{"formula": "orthorhombic SrYON", "sg": "Pbcm", "xc": "r2SCAN meta-GGA", "formation energy [eV per atom]": -2.3}
{"formula": "corundum-type indium sesquioxide", "sg": "R-3c", "xc": "r2SCANh", "formation energy [eV per atom]": -1.8, "expt.": "formation enthalpy = -925.92 kJ/mol, or -1.9193 eV/atom (α, 298 K)"}
{"formula": "orthorhombic Pu2Ir2Zn", "sg": "Immm", "xc": "r2SCAN meta-GGA", "formation energy [eV per atom]": -0.6}
{"formula": "Sc2Sb2Se3Te3", "sg": "Cm", "xc": "PET-OMAD-S+D3(BJ) (machine-learned potential)", "formation energy [eV per atom]": -0.7}
{"formula": "tetragonal CaNi4Ga4", "sg": "P42/nmc", "xc": "r2SCAN meta-GGA", "formation energy [eV per atom]": -0.4}
{"formula": "rhombohedral Ba2AuO2Br", "sg": "R-3m", "xc": "r2SCAN meta-GGA", "formation energy [eV per atom]": -2.2}
{"formula": "orthorhombic BaCa3O4", "sg": "Cmmm", "xc": "SevenNet-l3i5+D3(BJ) (machine-learned potential)", "formation energy [eV per atom]": -2.9}
{"formula": "wurtzite germanium carbide", "sg": "P63mc", "xc": "HSE06 hybrid DFT", "formation energy [eV per atom]": 0.4}
{"formula": "hexagonal Mg3NiIr2In3", "sg": "P-62m", "xc": "r2SCAN meta-GGA", "formation energy [eV per atom]": -0.3}
{"formula": "monoclinic CsNaYCl5", "sg": "C2/c", "xc": "r2SCAN+rVV10", "formation energy [eV per atom]": -2.5}
{"formula": "spinel ZnIn2O4", "sg": "Fd-3m", "xc": "r2SCAN+rVV10", "formation energy [eV per atom]": -1.8}
{"formula": "tetragonal LuNbOs2", "sg": "P4/mmm", "xc": "r2SCAN meta-GGA", "formation energy [eV per atom]": -0.4}
{"formula": "tetragonal Pd4Ag3Sn", "sg": "I4/mmm", "xc": "r2SCAN meta-GGA", "formation energy [eV per atom]": -0.3}
{"formula": "Ba2NiPt3Sn4", "sg": "P-4m2", "xc": "r2SCAN meta-GGA", "formation energy [eV per atom]": -0.7}
{"formula": "triclinic BeAl2Te3Se", "sg": "P1", "xc": "r2SCAN meta-GGA", "formation energy [eV per atom]": -0.6}
{"formula": "trigonal Ag3SbO4", "sg": "P-3m1", "xc": "r2SCAN meta-GGA", "formation energy [eV per atom]": -0.6}
{"formula": "full-Heusler MnRh2Si", "xc": "DFT (PBEsol)", "formation energy [eV per atom]": -0.6}
{"formula": "Hf4InGa", "sg": "C2/m", "xc": "r2SCAN meta-GGA", "formation energy [eV per atom]": -0.3}
{"formula": "tetragonal VRu2Pd", "sg": "P4/mmm", "xc": "r2SCAN meta-GGA", "formation energy [eV per atom]": -0.1}
{"formula": "tetragonal ErPO4 (erbium orthophosphate)", "sg": "I41/amd", "xc": "SCAN", "formation energy [eV per atom]": -3.3, "expt.": "formation enthalpy = -1985 kJ/mol (powder, 298 K, oxide-melt drop solution calorimetry)"}
{"formula": "TiSnGe2Se6", "sg": "R3", "xc": "optB88-vdW", "formation energy [eV per atom]": -0.5}
{"formula": "tetragonal Mn3InAl5", "sg": "P4/nmm", "xc": "r2SCAN meta-GGA", "formation energy [eV per atom]": -0.2}
{"formula": "hexagonal YRu6P4", "sg": "P-6m2", "xc": "r2SCAN meta-GGA", "formation energy [eV per atom]": -0.8}
{"formula": "rhombohedral CaY3C6", "sg": "R3c", "xc": "r2SCAN meta-GGA", "formation energy [eV per atom]": -0.3}
{"formula": "tetragonal Sc4Ta2N7", "sg": "I4/mmm", "xc": "r2SCAN+rVV10", "formation energy [eV per atom]": -1.8}
{"formula": "Ag2AlInSe4", "sg": "P21", "case": "2 + 2 superlattice", "xc": "HSE06 hybrid DFT", "remark": "doubtful: it includes the strain energy of another functional's geometry", "formation energy [eV per atom]": -0.6}
{"formula": "orthorhombic Mg2Lu3In", "sg": "Cmmm", "xc": "MS0", "remark": "doubtful: it includes the strain energy of another functional's geometry", "formation energy [eV per atom]": -0.2}
{"formula": "monoclinic Cs3NpO4(OH)2·3H2O", "sg": "C2/c", "xc": "r2SCAN meta-GGA", "formation energy [eV per atom]": -1.7}
{"formula": "tetragonal V4CrFe", "sg": "P4/mmm", "xc": "PET-OMat-S (machine-learned potential)", "formation energy [eV per atom]": -0.1}
{"formula": "Pb5SSe3Te", "sg": "I4mm", "xc": "HSE06 hybrid DFT", "formation energy [eV per atom]": -0.5}
{"formula": "trigonal CoS2O6F2 (cobalt(II) fluorosulfate)", "sg": "P-3", "xc": "r2SCAN+rVV10", "formation energy [eV per atom]": -1.6}
{"formula": "monoclinic AuGaSiO5", "sg": "P21/m", "xc": "r2SCAN meta-GGA", "formation energy [eV per atom]": -1.6}